Computed values

| Formula | Space group | System | experimental value | Theory | Electronic heat capacity coefficient γ [mJ/(mol K²)] |
|---|---|---|---|---|---|
| NiIr$_{2}$Se$_{4}$ | C2/m, No. 12 | uniaxial [001] strain of -0.8% | - | PBEsol+DMFT | 18.221 |
| Mo4Pt | R-3m | - | - | PBEsol+DMFT | 9.620 |
| PtPdAgGa | P4mm | on the lattice of PtPdAgAl | - | PBEsol+DMFT | 2.504 |
| WRu3Al2 | P4/mmm | - | - | PBEsol+DMFT | 8.634 |
| Ru$_{4}$Al$_{5}$Ge | Cmmm, No. 65 | - | - | PBEsol+DMFT | 5.83 |
| NbCo | Pmma | - | - | PBEsol+DMFT | 6.216 |
| Ti2SiGe | Cmmm | - | - | PBEsol+DMFT | 6.316 |
| CaNbO3 | R3c | - | - | PBEsol+DMFT | 6.040 |
| CrAs$_{2}$ | P6$_{3}$/mmc, No. 194 | - | - | PBEsol+DMFT | 1.758 |
| Ti$_{2}$IrPtNi$_{2}$Tl$_{2}$ | P$\bar{4}$m2, No. 115 | - | - | PBEsol+DMFT | 21.408 |
| MnP-type NiSi | - | - | Sommerfeld coefficient 1.73 mJ/(mol K²) | PBEsol+DMFT | 1.180 |
| NiFe$_{2}$Se$_{4}$ | C2/m, No. 12 | -2.25% biaxial (001) strain at constant perpendicular cell length | - | PBEsol+DMFT | 84.21 |
| 1T-VSe2 | P-3m1 | - | - | PBEsol+DMFT | 11.970 |
| YCo$_{2}$Si | Cmcm, No. 63 | - | - | PBEsol+DMFT | 9.340 |
| Co$_{5}$PtCu$_{6}$ | P$\bar{6}$2m, No. 189 | - | - | PBEsol+DMFT | 214.2 |
| Nd$_{2}$CuO$_{4}$ | I4/mmm, No. 139 | constrained to the Dy$_{2}$CuO$_{4}$ lattice | - | PBEsol+DMFT | 2.926 |
| Mo$_{2}$VC | P6$_{3}$/mmc, No. 194 | - | - | PBEsol+DMFT | 15.068 |
| ScRuZn5 | P4/mmm | on the lattice of ScRuAl5 | - | PBEsol+DMFT | 11.431 |
| Ir$_{2}$CoPt | P4mm, No. 99 | (1 1 0)-oriented surface, film thickness 5.7 Å | - | PBEsol+DMFT | 29.936 |
| HfNi$_{4}$Li | F$\bar{4}$3m, No. 216 | - | - | PBEsol+DMFT | 17.688 |
| W$_{2}$TiSiC$_{4}$ | P3m1, No. 156 | +2% biaxial (0001) strain at constant perpendicular cell length | - | PBEsol+DMFT | 12.064 |
| SrPd3Au2 | P6/mmm | - | - | PBEsol+DMFT | 5.136 |
| BaCo$_{6}$As$_{4}$ | I4/mmm, No. 139 | (1 0 1)-oriented surface, film thickness 7.4 Å | - | PBEsol+DMFT | 94.16 |
| Ir2Ni | P-3m1 | - | - | PBEsol+DMFT | 10.302 |
| Ti$_{5}$Ru | P6$_{3}$/mmc, No. 194 | - | - | PBEsol+DMFT | 33.006 |
| Sc2Ni2Zn | Immm | -0.75% biaxial strain in the (010) plane | - | PBEsol+DMFT | 8.210 |
| CaCoAuSiGe | Imm2, No. 44 | superlattice with a 1 + 1 repeat | - | PBEsol+DMFT | 21.550 |
| Ba2Mg4CoPt | Amm2 | Amm2 order with 67% unlike pairs | - | PBEsol+DMFT | 22.256 |
| LaNiAs | P6$_{3}$/mmc, No. 194 | - | - | PBEsol+DMFT | 3.078 |
| L12 VIr$_{3}$ | - | under 2 GPa pressure | - | PBEsol+DMFT | 5.300 |
| WRu$_{3}$Si$_{2}$ | P4/mmm, No. 123 | - | - | PBEsol+DMFT | 5.172 |
| LiFeN | Pmn2$_{1}$, No. 31 | - | - | PBEsol+DMFT | 8.922 |